First-principles data

PET-OMat-S (machine-learned potential) gives Pb2CaNSb [#123] a volume of 25 Å³/atom.

r2SCAN predicts that Ca4Si2O7F2 [#14] has a volume of 14 Å³/atom. Measurements on it find a volume of 13.57 Å³/atom (diffraction).

r2SCAN+rVV10 predicts that Fr3SbH2 [#2] has a volume of 39 Å³/atom.

Vashishta (force field) predicts that wurtzite InP (under uniaxial strain of +1.5% in the [1-100] direction) has a volume of 26 Å³/atom. In experiments on unstrained InP (F-43m), the volume is 25.41 Å³/atom (diffraction).

r2SCAN predicts that HfCuP2 [P4/nmm] has a volume of 15 Å³/atom.

PBEsol gives Nb2Mo2CN3 [#156] a volume of 10 Å³/atom.

r2SCAN0 predicts that LaTlInBiSe4 [#10] has a volume of 31 Å³/atom.

PBEsol predicts that KCdSbBr3Cl3 [P1] has a volume of 33 Å³/atom.

r2SCAN+rVV10 predicts that C4H2N5O6Rb [#7] has a volume of 12 Å³/atom. Measurements on it find a volume of 12.11 Å³/atom (170 K, diffraction).

r2SCAN predicts that PdZrO3 [#11] has a volume of 14 Å³/atom.

PBEsol gives InGa4N5 [Cm] a volume of 12 Å³/atom.

r2SCAN gives CsBaPuO4 [#107] a volume of 20 Å³/atom.